Crystal; Symmetry; Case; expt.; Method; Calculated energy band gap [eV]
Cr₆Cu₂CN; #225; -; -; PBEsol; 0.00
2H-tin disulfide; #164; -; band gap = 2.25 eV (2H polytype, hexagonal layered, single crystal, 300 K, FTIR optical absorption); PBE+D3(BJ); 1.19
CdGeO₃ (cadmium metagermanate); #155; -; -; r²SCAN; 2.58
monoclinic sodium antimony disulfide; -; -; optical gap = 1.73 eV (at room temperature, by diffuse reflectance, on a powder); HSE06; 1.39
B1 cesium chloride; -; -; CsCl (Pm-3m): band gap = 8.2 eV; HSE06@PBE; 6.29
Ba₂SrO₃; #139; -; -; HSE06; 3.46
AlBN₂; #160; +1.5% (0001) biaxial strain; -; MS2; 3.40
MoW₂O₉; #65; under uniaxial strain of +1.5% in the [001] direction; -; PBE0; 1.93
hexagonal La2O2S; P-3m1; (11-20) surface, 6.1 Å film; -; PBE; 2.21
KCeIO6; P312; -; -; HSE06; 3.71
BaZnF₄ (barium zinc fluoride); #88; -; -; r²SCAN; 5.89
Ti (titanium); -; (101̄0) thin film, roughly 10 angstroms thick; -; RPBE; 0.00
zincblende zinc selenide; -; P = 0.5 GPa; ZnSe (F-43m) at ambient pressure: band gap = 2.71 eV (direct); GW (G0W0@PBEsol); 2.37
Cs₂AuSbCl₆; #225; -; -; optB88-vdW; 0.21
Cs2PtC2; P-3m1; -; -; HSE06; 1.85
ordered Cd₀.₂₅Zn₀.₇₅O; #8; -; Cd0.25Zn0.75O (alloy, P63mc): band gap = 2.46 eV (film, near-band-edge luminescence); HSE06@PBE; 1.94
CsRbCu2Se2; Amm2; -; -; HSE06; 2.54
B1 barium selenide; -; under uniaxial strain of -1.5% in the [110] direction; unstrained BaSe (Fm-3m): band gap = 3.7 eV; GW (G0W0@PBE); 3.04
BaMgZnSn₂; #129; -; -; r2SCAN+rVV10; 0.00
HAlO2; Pmn21; +3% biaxial strain in the (001) plane; -; GW (G0W0@PBE); 8.09
ordered Sc₀.₅Ga₀.₅N; #156; -; -; GW (G0W0@PBE); 3.11
SrBiO₂Br; #63; -; -; r²SCAN; 3.67
Cs2Au3S2Cl; R-3m; -; -; PBE; 2.10
RbCuF3; P4/mbm; -; -; r2SCAN+rVV10; 1.41